At the PET-MAD-S 1.6 (machine-learned potential) level, Hg2Cd4S3Se3 (space group P3m1) (+0.8% biaxial strain in the (0001) plane) shows a cell volume per atom of 28 A^3/atom.

At the HISS level, PdKCsI₄ (space group Pmmm) shows a cell volume per atom of 48 A^3/atom.

At the r²SCAN+rVV10 level, ScBiTe₂ (space group R3̄m) shows a cell volume per atom of 33 A^3/atom.

According to PET-MAD-S 1.6+D3(BJ) (machine-learned potential), Fr₂Se₃ (space group Cmc2₁) has a cell volume per atom of 39 A^3/atom.

At the r2SCAN level, Ni₃Mn₂Si₃ (space group P6₃/mmc) shows a cell volume per atom of 12 A^3/atom.

At the r²SCAN-L level, RuTa₂ (space group P3̄m1) shows a cell volume per atom of 17 A^3/atom.

At the r2SCAN level, AlTlMgTe₄ (space group I4̄) shows a cell volume per atom of 35 A^3/atom.

At the r2SCAN level, Al₄InAg₃La₂ (space group P4̄m2) shows a cell volume per atom of 22 A^3/atom.

According to TPSS, Sc5GaN6 (space group P4/mmm) has a cell volume per atom of 11 A^3/atom.

According to LDA, InAu₂ (space group Fd3̄m) has a cell volume per atom of 19 A^3/atom.

According to r2SCAN, CuMgSb (space group P6₃/mmc) has a cell volume per atom of 20 A^3/atom. In the lab, CuMgSb (F-43m) shows a volume of 19.55 Å³/atom (diffraction).

At the r²SCAN+rVV10 level, carbon dioxide-I shows a cell volume per atom of 13 A^3/atom. Measurements on CO2 (Pa-3) find a volume of 14.82 Å³/atom (150 K, diffraction).

At the HSE06 level, strontium zirconium trioxide (space group P6₃/mmc) shows a cell volume per atom of 15 A^3/atom. Experimentally, SrZrO3 (Pnma) has a volume of 13.79 Å³/atom (diffraction).

At the PET-MAD-S 1.6 (machine-learned potential) level, Mg2ZrO4 (space group Pbam) shows a cell volume per atom of 11 A^3/atom.

At the r2SCAN level, tI32-BaGe₃ shows a cell volume per atom of 25 A^3/atom.

According to PBEsol, K2InH5 (space group P4/mmm) has a cell volume per atom of 17 A^3/atom.